Computed values

barium praseodymium indium oxide BaPr2In2O7 in P42/mnm, at 300 kelvin | r2SCAN | median heat-carrier MFP 33 nm | thermal-conductivity-weighted median phonon group velocity 2.5 km s⁻¹ | τ_median of heat-conducting phonons 13 ps
beta-CuCNS in R3m, -2% biaxial strain in the (10-10) plane | WC | energy relative to the unstrained structure 5.704 meV per atom | direction-averaged in-plane stress σip (positive for tension) -2.677 GPa
intermetallic LiIrIn2 in Fm-3m | r2SCAN | mean net atomic charge of Li from Bader analysis 0.86 e | mean net atomic charge of Ir from Bader analysis -1.58 e | mean net atomic charge of In from Bader analysis 0.36 e
intermetallic Mo4Cu3Pt in Cmm2 | r²SCAN+SOC | E_f 0.09 eV atom⁻¹
potassium tin vanadium bromide KSn2VBr8 in P-1 | r²SCAN+U+rVV10 | K 3p PDOS per atom integrated over occupied states 6.0 | K 3p-band center vs. VBM (occupied states) -12.74 eV | Sn 5s PDOS per atom integrated over occupied states 1.9 | Sn 5s-band center vs. VBM (occupied states) -4.82 eV | Sn 5p PDOS per atom integrated over occupied states 1.5 | V 3d PDOS per atom integrated over occupied states 3.5
A15 Zr3Au | WC | computed electronic band gap 0.00 eV [experiment: band gap = 0 eV (a metal, no gap)]
cubic PdAs2 (100) grown on cubic NiO (100) | r²SCAN+rVV10 | shortest interatomic distance across the interface 2.42 Å | interfacial dipole energy 0.572 eV
intermetallic V6CrSn in Pm-3 | r2SCAN | EFG tensor eigenvalue Vzz for V -3.79 ×10²¹ V/m² | electric field gradient asymmetry η at the vanadium nucleus 0.32 | magnitude of CQ(V) 4.77 MHz | highest pure quadrupole resonance frequency of vanadium 1.01 MHz | EFG tensor eigenvalue Vzz for Cr 0.00 ×10²¹ V/m² | EFG tensor eigenvalue Vzz for Sn 0.00 ×10²¹ V/m²
potassium sodium selenide K3NaSe4 in Immm | r²SCAN+rVV10 | E_f -1.03 eV atom⁻¹
sodium cadmium arsenide NaCdAs in Pnma, electrons in the conduction band | r²SCAN+SOC (remark: The undoped crystal's own electrons and holes change the coefficient by 10 μV/K or more up to 10¹⁸ per cm³ at 600 K and up to 10¹⁹ at 900 K, and the second set's often at heavier doping and lower temperature too. Those values hang on the gap, and on giving electrons and holes the same relaxation time. r2SCAN can close a real gap. HSE06 gives these bands a gap of 0.14 eV) | Seebeck coefficient at 300 K and a carrier concentration of 1e+19 cm⁻³ -40 μV K⁻¹
Sc5SbTe5(20-1) in C2/m, top layer Sc3SbTe2, then Sc2Te3 | r²SCAN+rVV10 | work function Φ 3.64 eV
monoclinic ZrO2 in P21/c, C-vacancy pair (CO–VO) | r2SCAN (remark: C_O–v_O(+6) may not be converged) | metastable trap level Et − Ev (6+/5+) 1.87 eV
Mg6SnO8 in Fm-3m, Li on Mg's site | r²SCAN with HSE06 band edges (remark: further charges may be stable; The perfect crystal gains by a distortion that a defect or a carrier set off in another calculation, so it is probably unstable at 0 K, and these numbers are for the undistorted form) | zero-phonon transition energy for electron capture by the q = 0 defect 4.24 eV | dFC (electron capture, initial charge state 0) 1.26 eV | avg. phonon energy (e⁻ capture at q = 0) 61 meV | Huang–Rhys factor S (lower bound, electron capture, q = 0) 20.7 | configuration-coordinate crossing-point barrier for electron capture by the 0 charge state 1.75 eV | vertical emission energy for radiative electron capture by the 0 state 2.98 eV
CsIrPoO6 in Imma | r2SCAN | highest spin moment in any atom-centred sphere 0.71 μ_B | relative energy of the lowest-lying non-altermagnetic spin structure (lowest altermagnet taken as zero) -15 meV per magnetic atom
intermetallic Fe7Pd in I4/mmm | HSE12s | total magnetic moment per atom 2.74 μB per atom
strontium calcium gallium silicide SrCaGa2Si2 in P63/mmc | r2SCAN | Ga 4s PDOS per atom integrated over occupied states 1.2 | centre of gravity of the occupied Ga 4s states with respect to the Fermi energy -7.51 eV | Ga 4p PDOS per atom integrated over occupied states 2.6 | centre of gravity of the occupied Ga 4p states with respect to the Fermi energy -3.47 eV | Si 3p PDOS per atom integrated over occupied states 3.3 | centre of gravity of the occupied Si 3p states with respect to the Fermi energy -3.08 eV